Calculated properties

According to MACE-MPA-0 (machine-learned potential), RuIrGeV [P4mm, No. 99] has a lowest q = 0 optical phonon frequency ν_opt (minus sign if imaginary) of 48.97 cm-1.
At the PET-MAD-S 1.6 (machine-learned potential) level, Ba₂CuO₂Cl [R3̄m, No. 166] (+1.5% [0001] uniaxial strain) shows a lowest q = 0 optical phonon frequency ν_opt (minus sign if imaginary) of 53.55 cm-1, a mean κ_lat (T = 300 K) of 3.369 W/(m K), a κ_L (⊥ c, 300 K) of 3.816 W/(m K), a c-axis lattice thermal conductivity at 300 K of 2.474 W/(m K) and an orientation-averaged phonon thermal conductivity at 300 K for isotopically pure material of 3.396 W/(m K).
At the DFT (PBEsol) level, MgZnO₂ [R3m, No. 160] ((0001) in-plane biaxial strain of +1.5%) shows a lowest q = 0 optical phonon frequency ν_opt (minus sign if imaginary) of 120.0 cm-1.
According to DFT (PBEsol), BaCu₂Se₂ [I4/mmm, No. 139] ((001) in-plane biaxial strain of -1.5%) has a lowest q = 0 optical phonon frequency ν_opt (minus sign if imaginary) of 65.84 cm-1.
Measurements on ZnSe (F-43m) find a thermal conductivity of 18 W/(m K) (300 K, CVD material) and a thermal conductivity of 19 W/(m K) (300 K). Measurements on ZnSe (cubic, F-43m) find a thermal conductivity of 18 W/(m K) (single crystal). At the DFT (PBEsol) level, 2H-ZnSe shows a lowest q = 0 optical phonon frequency ν_opt (minus sign if imaginary) of 54.66 cm-1, a mean κ_lat (T = 300 K) of 16.64 W/(m K), a κ_L (⊥ c, 300 K) of 16.49 W/(m K), a c-axis lattice thermal conductivity at 300 K of 16.95 W/(m K) and an orientation-averaged phonon thermal conductivity at 300 K for isotopically pure material of 17.39 W/(m K).
According to vdW-DF2, LiFeP [P4/nmm, No. 129] (+3% [001] uniaxial strain) has a lowest q = 0 optical phonon frequency ν_opt (minus sign if imaginary) of 207.4 cm-1.
According to GFN1-xTB (tight binding), In2GaN3 [P-3m1] (+1% biaxial strain in the (0001) plane) has a lowest q = 0 optical phonon frequency ν_opt (minus sign if imaginary) of 90.85 cm-1.
According to DFT (PBE), Nb₃Sb [Pm3̄n, No. 223] has a lowest q = 0 optical phonon frequency ν_opt (minus sign if imaginary) of 104.4 cm-1.
In experiments on unstrained Ti (P63/mmc), the electron–phonon coupling constant is 0.38 (by McMillan's formula, from Tc and Debye temperature, mu* = 0.13). In experiments on unstrained Ti (hexagonal, P63/mmc), the resistivity is 48 μΩ cm (single crystal, along c, 298 K). In experiments on unstrained Ti (α, hexagonal close-packed, P63/mmc), the resistivity is 45.35 μΩ cm (single crystal, in the basal plane, 298 K). At the DFT (PBEsol) level, Ti [P6/mmm] (-1.5% biaxial strain in the (0001) plane, other dimensions held) shows a lowest q = 0 optical phonon frequency ν_opt (minus sign if imaginary) of 133.3 cm-1, a phonon-limited basal-plane resistivity at 300 K of 41.69 micro-ohm cm, a phonon-limited resistivity along the c axis at 300 K of 42.67 micro-ohm cm, an EPC constant λ of 0.484 and an average distance an electron travels between collisions at 300 K of 3.290 nm.
At the DFT (PBEsol) level, ZrWTi₂Ge₄ [I4̄m2, No. 119] shows a lowest q = 0 optical phonon frequency ν_opt (minus sign if imaginary) of 35.58 cm-1.
At the DFT (PBEsol) level, Cu3Au-type ScPt₃ (+4.5% [001] uniaxial strain) shows a lowest q = 0 optical phonon frequency ν_opt (minus sign if imaginary) of 109.3 cm-1, a phonon-limited basal-plane resistivity at 300 K of 17.68 micro-ohm cm, a phonon-limited resistivity along the c axis at 300 K of 17.92 micro-ohm cm, an EPC constant λ of 0.326 and an average distance an electron travels between collisions at 300 K of 8.005 nm.
At the r2SCAN meta-GGA level, D022 VAl₃ shows a lowest q = 0 optical phonon frequency ν_opt (minus sign if imaginary) of 228.9 cm-1.
At the PET-MAD-S 1.6 (machine-learned potential) level, AgGaSn [R3m, No. 160] shows a lowest q = 0 optical phonon frequency ν_opt (minus sign if imaginary) of 32.42 cm-1.
According to DFT (PBEsol), HfNb₂N₃ [I4/mmm, No. 139] has a lowest q = 0 optical phonon frequency ν_opt (minus sign if imaginary) of 110.0 cm-1.
At the SevenNet-l3i5+D3(BJ) (machine-learned potential) level, BiSbSeTe₂ [R3m, No. 160] shows a lowest q = 0 optical phonon frequency ν_opt (minus sign if imaginary) of 39.62 cm-1.
According to PET-OMat-S (machine-learned potential), W₃Co₈Al [R3m, No. 160] has a lowest q = 0 optical phonon frequency ν_opt (minus sign if imaginary) of -58.86 cm-1.
According to PET-OMAD-S (machine-learned potential), Cd2HgSe3 [I-4m2] has a lowest q = 0 optical phonon frequency ν_opt (minus sign if imaginary) of 27.34 cm-1.
At the DFT (PBEsol) level, CsK2Sb [Fm-3m] (at 3 GPa) shows a lowest q = 0 optical phonon frequency ν_opt (minus sign if imaginary) of 68.04 cm-1, a mean κ_lat (T = 300 K) of 0.980 W/(m K) and an orientation-averaged phonon thermal conductivity at 300 K for isotopically pure material of 0.985 W/(m K).
At the DFT (PBEsol) level, GaBPSb [P3m1, No. 156] (pressurized to 6 GPa) shows a lowest q = 0 optical phonon frequency ν_opt (minus sign if imaginary) of 67.12 cm-1, a mean κ_lat (T = 300 K) of 75.08 W/(m K), a κ_L (⊥ c, 300 K) of 83.52 W/(m K), a c-axis lattice thermal conductivity at 300 K of 58.19 W/(m K) and an orientation-averaged phonon thermal conductivity at 300 K for isotopically pure material of 78.62 W/(m K).
At the DFT (PBEsol) level, purple plague (AuAl₂) (-1% [111] uniaxial strain) shows a lowest q = 0 optical phonon frequency ν_opt (minus sign if imaginary) of 229.2 cm-1.
According to DFT (PBEsol), ScAgO₂ [P6₃/mmc, No. 194] has a lowest q = 0 optical phonon frequency ν_opt (minus sign if imaginary) of 42.28 cm-1, a mean κ_lat (T = 300 K) of 19.95 W/(m K), a κ_L (⊥ c, 300 K) of 16.48 W/(m K), a c-axis lattice thermal conductivity at 300 K of 26.89 W/(m K) and an orientation-averaged phonon thermal conductivity at 300 K for isotopically pure material of 20.02 W/(m K).
At the DFT (PBEsol) level, BAl2PAs2 [P3m1] shows a lowest q = 0 optical phonon frequency ν_opt (minus sign if imaginary) of 76.42 cm-1.
When CdS (P63mc) is measured, the thermal conductivity is 20 W/(m K) (300 K, approximate) and the thermal conductivity is 16 W/(m K) (greenockite, along c). According to DFT (PBEsol), wurtzite CdS has a lowest q = 0 optical phonon frequency ν_opt (minus sign if imaginary) of 41.81 cm-1, a mean κ_lat (T = 300 K) of 14.53 W/(m K) and a c-axis lattice thermal conductivity at 300 K of 14.92 W/(m K).
According to PET-OMat-S (machine-learned potential), alpha-LiAlO₂ [R3̄m, No. 166] ((0001) in-plane biaxial strain of -0.5%) has a lowest q = 0 optical phonon frequency ν_opt (minus sign if imaginary) of 233.6 cm-1.
According to r2SCAN meta-GGA, HfZr₂NbN₄ [I4̄m2, No. 119] has a lowest q = 0 optical phonon frequency ν_opt (minus sign if imaginary) of 116.2 cm-1.
According to MACE-MPA-0 (machine-learned potential), Al4HfGeSi2O14 [Cm] has a lowest q = 0 optical phonon frequency ν_opt (minus sign if imaginary) of -84.46 cm-1.
At the PET-MAD-S 1.6 (machine-learned potential) level, TiPtSi [Pnma, No. 62] shows a lowest q = 0 optical phonon frequency ν_opt (minus sign if imaginary) of 70.81 cm-1.
At the RPBE level, Ta2O5 [Cmmm] shows a lowest q = 0 optical phonon frequency ν_opt (minus sign if imaginary) of -86.96 cm-1.
According to r2SCAN meta-GGA, HfZrC₂ [P4/mmm, No. 123] has a lowest q = 0 optical phonon frequency ν_opt (minus sign if imaginary) of 179.3 cm-1, a phonon-limited basal-plane resistivity at 300 K of 16.82 micro-ohm cm, a phonon-limited resistivity along the c axis at 300 K of 15.34 micro-ohm cm, an EPC constant λ of 0.183 and an average distance an electron travels between collisions at 300 K of 23.16 nm.
At the SevenNet-0 (machine-learned potential) level, Pt₂Cu₃ [P3̄m1, No. 164] shows a lowest q = 0 optical phonon frequency ν_opt (minus sign if imaginary) of 74.72 cm-1.
At the optB88-vdW level, Ba₂N [R3̄m, No. 166] shows a lowest q = 0 optical phonon frequency ν_opt (minus sign if imaginary) of 65.67 cm-1.
According to DFT (PBEsol), InGaN₂ [R3m, No. 160] (+1.2% [0001] uniaxial strain) has a lowest q = 0 optical phonon frequency ν_opt (minus sign if imaginary) of 103.2 cm-1, a mean κ_lat (T = 300 K) of 69.76 W/(m K), a κ_L (⊥ c, 300 K) of 75.14 W/(m K), a c-axis lattice thermal conductivity at 300 K of 59.00 W/(m K) and an orientation-averaged phonon thermal conductivity at 300 K for isotopically pure material of 73.66 W/(m K).